{"compound": "fluorite CdF2", "space_group": "Fm-3m", "method": "GW (G0W0@PBE)", "calculated band gap Eg [eV]": 5.4, "observed": "band gap 7.8 eV (an indirect gap, at an unstated temperature)"}
{"compound": "2H-tungsten diselenide", "space_group": "P6_3/mmc, #194", "method": "PBE+D3(BJ)", "reciprocal of the direction-averaged inverse hole effective mass [m0]": 0.826, "Hill shear modulus [GPa]": 44.90, "modulus of elasticity (Hill average) [GPa]": 106.9, "elastic stiffness constant C11 [GPa]": 201.2, "elastic stiffness constant C12 [GPa]": 37.19, "observed": "WSe2 (P63/mmc): Young's modulus 258.6 GPa (monolayer); WSe2 (monolayer, P63/mmc): hole mass 0.45 m_e (monolayer, temperature dependence of Shubnikov-de Haas oscillation amplitude)"}
{"compound": "Cl3GaS3Se3", "space_group": "P-1, #2", "method": "r2SCAN+D4", "density ρ [g/cc]": 2.87}
{"compound": "As3Sb", "space_group": "Pm, #6", "system": "1 GPa", "method": "PET-OMAD-S+D3(BJ) (machine-learned potential)", "lowest Γ-point phonon frequency excluding acoustic modes (imaginary reported as negative) [cm⁻¹]": 75.35}
{"compound": "Be2Cu3Mn4Ni3", "space_group": "P-6m2, #187", "method": "DFT-r2SCAN", "magnetization M [μB/atom]": 0.0}
{"compound": "MnSn(BO3)2", "space_group": "R-3", "system": "start: r²SCAN", "method": "spin-polarised G0W0@r2SCAN (with PBEsol+U's spin-orbit coupling added)", "spin–orbit-corrected G₀W₀(r²SCAN) bandgap [eV]": 4.82, "exchange splitting of the conduction band edge from G0W0 on top of r2SCAN including spin-orbit coupling [eV]": 0.00, "energy of the lowest unoccupied d level above the conduction band minimum (G0W0 on r2SCAN, with SOC) [eV]": 1.76}
{"compound": "Cu8K3S4Te2", "space_group": "C2/m, #12", "method": "DFT-r2SCAN", "density ρ [g/cc]": 4.97, "energy relative to competing phases [meV per atom]": 3, "cohesive energy [eV/atom]": 3.52, "density of states at the Fermi level [per eV per atom]": 0.27}
{"compound": "IP5Zn4", "space_group": "I-4, #82", "method": "DFT-HSE06", "calculated smallest valence-to-conduction band separation at the same k-point [eV]": 2.73}